Compound, Space group, System, Method, Remark, Result, experimental value
PuPS4, P-1, -, r²SCAN+rVV10 shifted to the HSE06 gap, -, long-wavelength limit of the optical refractive index n∞ 2.25; high-frequency dielectric constant ε∞ 5.05; real refractive index (589 nm) 2.34; double refraction at long wavelengths 0.169; 589 nm birefringence 0.210; direct-transition absorption onset at α = 1 × 10⁴ cm⁻¹ 2.73 eV, -
AgNbP2O8, C2/m, n-type conduction, HSE06 + spin-orbit coupling, -, max. power factor/τ (T = 300 K) 12 ×10¹⁰ W/(m K² s); max. power factor/τ (T = 600 K) 25 ×10¹⁰ W/(m K² s); max. power factor/τ (T = 900 K) 31 ×10¹⁰ W/(m K² s), -
MoAl, P4/nmm, "(100) surface, 9.6 Å film", WC, -, work function Φ 4.1 eV, -
PdNiTe, Pnma, -, HSE06, -, calculated energy gap including spin-orbit interaction 0.00 eV, -
Chevrel-phase Mo6SmSe8, -, -, r2SCAN, -, intensity reflection coefficient at 450 nm 43 %; intensity reflection coefficient at 550 nm 43 %; intensity reflection coefficient at 633 nm 44 %; intensity reflection coefficient at 650 nm 44 %, -
AuBiBaSe3, P2_1/m, -, r²SCAN+rVV10, -, minimum Au–Se interatomic distance 2.72 Å; minimum Bi–Se interatomic distance 2.89 Å; minimum Ba–Se interatomic distance 3.29 Å, -
La2OS2, Pnma, T = 600 K, r2SCAN, -, lattice thermal conductivity κL of an individual 100 nm crystallite along the a axis 0.66 W/mK; lattice thermal conductivity along the b axis within a single 100 nm grain 2.1 W/mK; intragrain lattice thermal conductivity along c for a grain size of 100 nm 1.0 W/mK, -
ScHf2Ni4Si4, Immm, -, r2SCAN, -, electric field gradient (EFG) Vzz at scandium nuclei 0.64 ×10²¹ V/m²; EFG asymmetry parameter η at the Sc site 0.96; Sc quadrupolar coupling magnitude 3.41 MHz; highest-frequency Sc NQR line 0.658 MHz; electric field gradient (EFG) Vzz at hafnium nuclei -11.1 ×10²¹ V/m²; EFG asymmetry parameter η at the Hf site 0.80, -
AgBa4Sb3O12, Im-3m, -, HSE06, -, calculated band gap 1.2 eV, -
AlCrGe, P3_212, -, r2SCAN, -, cell volume per atom 15 A^3/atom, -
LaMgAg, P-62m, -, r2SCAN, -, phonon energy at 50% accumulation of the 77 K electrical resistivity 7.6 meV, -
TiCaTeO6, P312, Li_Ca defect, HSE06, -, (0/1-) thermodynamic transition level above the valence band edge 0.82 eV; (0/1-) thermodynamic transition level below the conduction band edge 3.47 eV, -
Al2Y, Fd-3m, -, r2SCAN, -, "abs. cross section per particle volume (small sphere in water, 400–700 nm) 13 μm²/μm³; abs. cross section per particle volume (small sphere in water, 700–1350 nm) 4.0 μm²/μm³", -
SrBi2O6, P-31m, -, "AMSET without the carriers' screening of phonons (r²SCAN's bands fitted to HSE06's, with spin-orbit coupling)", -, "Fröhlich scattering fraction for electrons in the impurity-free crystal at 900 K 98 %; n-type power factor anisotropy at 900 K (AMSET, best-axis peak over worst-axis value at the same doping) 1.7; maximum n-type power factor along the best axis at 900 K (AMSET) 2.5 μW/(cm K²); n-type electrical conductivity from AMSET at a carrier density of 10¹⁹ cm⁻³ and T = 900 K 11 S/cm; electron drift mobility μ computed using AMSET at a carrier density of 10¹⁹ cm⁻³ and 900 K 7 cm²/Vs", -
FeLuO3 orthoferrite, -, -, r²SCAN+U, -, C11 369 GPa; C12 153 GPa; C13 146 GPa; C22 267 GPa; C23 127 GPa; C33 320 GPa, -
Au(111)/tetragonal zirconia-structured ZrO2(001) interface, -, -, r²SCAN+rVV10 with HSE06 band edges, -, n-type Schottky barrier 1.47 eV, "Au on ZrO2: Schottky barrier for electrons = 3.5 eV (ALD film on (100) Si, internal photoemission)"
WTaO4, Cmmm, -, r²SCAN+U, -, cell volume per atom 12 A^3/atom, -
SnAlNb4C2, P-6m2, -, PBEsol, -, min. optical phonon freq. at Γ (imag. as negative) 78.31 cm⁻¹; ab-plane electron-phonon resistivity at room temperature 16.04 μΩ-cm; phonon-limited resistivity along the c axis at room temperature 98.50 μΩ-cm; λep 0.501; electronic MFP λe (T = 300 K) 6.342 nm, -
amorphous Si62Al38 oxynitride with 62% N, -, -, r²SCAN+rVV10, a learned potential made the glass, amorphous limit of thermal conductivity (Cahill–Pohl) at room temperature 1.5 W/mK; Cahill-Pohl minimum thermal conductivity at high temperature 2.1 W/mK; compressional wave velocity 8.98 km s⁻¹; transverse speed of sound 5.06 km s⁻¹, -
Ti2Cr3Mn, R-3m, -, r2SCAN, -, average Bader charge of Ti 1.29 e; average Bader charge of Cr -0.54 e; average Bader charge of Mn -0.96 e, -
Sc6CoIr5, Cmmm, -, r2SCAN, -, Fermi-level density of states 0.19 per eV per atom, -
antifluorite Li2O, -, -, r²SCAN+D3(BJ), without LO-TO splitting, highest Γ-point phonon frequency 565 cm⁻¹, "highest zone-centre phonon = 520 cm⁻¹ (antifluorite, powder, Raman spectroscopy)"
AgHfO(PO4), C2/c, -, r2SCAN, -, density-of-states mass of conduction electrons 0.54 m_0; effective density of states in the conduction band at room temperature 9.9e+18 per cm³; splitting between the lowest and second-lowest conduction bands 0.91 eV; hole effective mass 9.9 m_0; DOS effective mass m*_DOS (holes) 9.5 m_0; effective density of states for holes at room temperature 7.4e+20 per cm³, -
Ag2SrTeSe, P3m1, -, r²SCAN+rVV10, -, distance to the convex hull 82 meV/atom; cohesive energy of the solid 3.62 eV/atom; calculated density 6.37 g/cm³; formation energy with SOC -0.916 eV/atom, -